First-principles data

When Y2PdGa2 (No. 127) is calculated with r2SCAN, the enthalpy of formation is -0.80 eV atom⁻¹.
When ordered ScGa0.5Al0.5 (No. 225) is calculated with r2SCAN, the enthalpy of formation is -0.53 eV atom⁻¹.
We ran revPBE+D3 on osmium (No. 194) and found that its cell volume per atom is 13.9 Å³ per atom. Measurements on it find a volume of 13.98 Å³/atom (diffraction).
When Ba2Zn3Al (No. 8) is calculated with r2SCAN, the shear modulus of elasticity is 9.3 GPa, the Young's modulus of elasticity is 25.4 GPa, the Poisson's ratio (μ) is 0.36, the density is 5.01 g cm⁻³, the bulk modulus is 29.0 GPa and the elastic anisotropy (universal index) is 9.0.
When KLaSiSe4 (No. 4) is calculated with r2SCAN (remark: signs depend on the cell's orientation), the SHG coefficient d22 is 5.48 pm/V, the SHG coefficient d16 is -3.25 pm/V, the SHG coefficient d23 is -2.23 pm/V and the SHG coefficient d14 is 0.25 pm/V.
When Mg2Cr3O8 (No. 186) is calculated with r2SCAN+U, the Cr magnetic moment is 1.78 μB.
When ordered CsLi2As0.5Sb0.5 (No. 25) is calculated with PBEsol+D3, the cell volume per atom is 27.8 Å³ per atom.
We ran r2SCAN on Nb2MnFe3 (No. 194) and found that its shear modulus of elasticity is 91 GPa and its Young's modulus of elasticity is 230 GPa.
When the (100) surface of MoPt4 (I4/m) (9.3 Å film) is calculated with GAM, the near-Fermi-level density of states (DOS, window half-width ≈ 0.2 eV) is 0.926 states/eV per atom.
When the (100) U(BH4)4 surface (No. 63) (terminated by 2 H over H, B, H (out of 3 H) and 2 H) is calculated with r2SCAN+rVV10, the offset of occupied surface levels above the VB edge is 0.43 eV and the scalar surface stress ½ Tr f (positive if tensile) is -0.1 N/m.
When FePt6Al (P4/mmm) is calculated with r2SCAN (remark: metallic, and in good metals electrons carry most of the heat), the B/G ratio is 2.62, the longitudinal speed of sound is 4.61 km/s, the transverse speed of sound is 2.32 km/s, the Debye sound velocity vD is 2.60 km/s, the Debye characteristic temperature is 316 K and the minimum lattice thermal conductivity κ_min is 0.86 W m⁻¹ K⁻¹.
We ran r2SCAN with HSE06 band edges on a Li substitutional on Mg in Mg2ZnP2 (No. 156) (Wyck. 1a, frac. coords. 0 0 0, most defect-favoring growth limit) and found that its formation energy (charge 0, Fermi level at VBM) is 1.03 eV and its formation energy (charge -1, Fermi level at VBM) is 1.03 eV.
We ran PBEsol on HfNbSi2C4 (No. 156) (-1.5% (0001) biaxial strain) and found that its frequency of the lowest Γ-point optical mode (negative values denote imaginary frequencies) is 28.99 cm⁻¹.
We ran HISS on Zr3Ti3CuSe2 (P-62m) and found that its calculated band gap is 0.00 eV.
When ordered Zr1.5Ti0.5Ga (No. 65) is calculated with r2SCAN, the absolute value of eQV_zz/h at the gallium nucleus is 9.16 MHz and the highest NQR transition frequency for Ga is 4.63 MHz.
When Na2ZnGe2Se6 (No. 140) is calculated with r2SCAN+rVV10 shifted to the HSE06 gap, the ordinary refractive index at 589 nm is 2.52 and the RI at 589 nm (along c) is 2.85.
When V4CAs2 (Pbam) is calculated with r2SCAN, the incompressibility is 156 GPa.
We ran r2SCAN on CaLa2Pd3 (P4/mmm) and found that its shear modulus of elasticity is 20.1 GPa, its Young's modulus of elasticity is 54.4 GPa, its Poisson's ratio (μ) is 0.36, its density is 7.41 g cm⁻³, its bulk modulus is 63.5 GPa and its elastic anisotropy (universal index) is 0.43.
When Hf4GaSiC2 (No. 187) is calculated with r2SCAN, the L* (CIELAB colour) is 75, the redness (a*) is 2, the CIELAB b* is 4 and the chroma C* is 5.
We ran r2SCAN on Th5AsS4 (No. 71) and found that its L* (CIELAB colour) is 83, its redness (a*) is -3, its CIELAB b* is 42 and its chroma C* is 42.
We ran r2SCAN + spin-orbit coupling on YCrF6 (C2/m) and found that its orbital moment μL of Cr for b-axis magnetisation is -0.028 μB.
When Hf5ZrZn4 (P4/mmm) is calculated with r2SCAN, the Hf 5d projected DOS at the Fermi level (states/eV per Hf atom) is 0.60, the Zr 4d projected DOS at the Fermi level (states/eV per Zr atom) is 0.69 and the Zn 3d projected DOS at the Fermi level (states/eV per Zn atom) is 0.010.
We ran r2SCAN on GdAgSi (No. 189) and found that its volume dependence of the magnetic moment, ∂ln m/∂ln V is 0.00 and its bulk modulus is 90.1 GPa.
When Na6HCl5 (No. 12) is calculated with HSE06, the calculated band gap is 5.87 eV.
We ran r2SCAN on Sr2NiO3 (No. 71) and found that its frequency of the lowest Γ-point optical mode (negative values denote imaginary frequencies) is 126.2 cm⁻¹.
We ran revTPSS on Li2ThGeSe2S2 (P2/m) (remark: doubtful: it includes the strain energy of another functional's geometry) and found that its enthalpy of formation is -1.24 eV atom⁻¹.
We ran r2SCAN on inverse spinel magnesium gallate (No. 74) (at a temperature of 300 K) and found that its lattice contribution to the thermal conductivity is 30 W m⁻¹ K⁻¹, its monoisotopic lattice thermal conductivity is 30 W m⁻¹ K⁻¹, its phonon thermal conductivity for a grain size of 100 nm is 12 W m⁻¹ K⁻¹, its thermal diffusivity α (lattice only) is 10 mm²/s, its volumetric specific heat at constant volume is 2.99 MJ/(m³ K) and its heat-capacity-weighted anharmonic phonon linewidth as a percentage of frequency is 1.1. Measurements on MgGa2O4 (spinel, Fd-3m) find a thermal conductivity of 16.26 W/(m K) (single crystal, 298 K).
We ran r2SCAN+rVV10 with HSE06 band edges on PrNbO4 (110) grown on hexagonal CdS (11-20) (remark: 4f levels left out) and found that its valence band offset (PrNbO4 relative to CdS) is -0.26 eV and its conduction band offset (PrNbO4 relative to CdS) is 2.78 eV.
We ran r2SCAN+U on Ba2Mn(HPO4)2(H2PO4)2 (No. 14) and found that its absolute value of eQV_zz/h at the manganese nucleus is 20.4 MHz and its highest NQR transition frequency for Mn is 6.06 MHz.
We ran r2SCAN on Ba2Zn15Ga2 (No. 166) and found that its mean net atomic charge of Ba from Bader analysis is 1.10 e, its mean net atomic charge of Zn from Bader analysis is -0.12 e and its mean net atomic charge of Ga from Bader analysis is -0.21 e.
We ran r2SCAN on a learned potential's paths on Cu migration by the interstitial mechanism in CuBS2 (I-42d) (charge: 1, path: the easiest) and found that its E_mig is 0.09 eV.
When Ca2Ir5Si4 (Fmmm) is calculated with r2SCAN, the incompressibility is 152 GPa.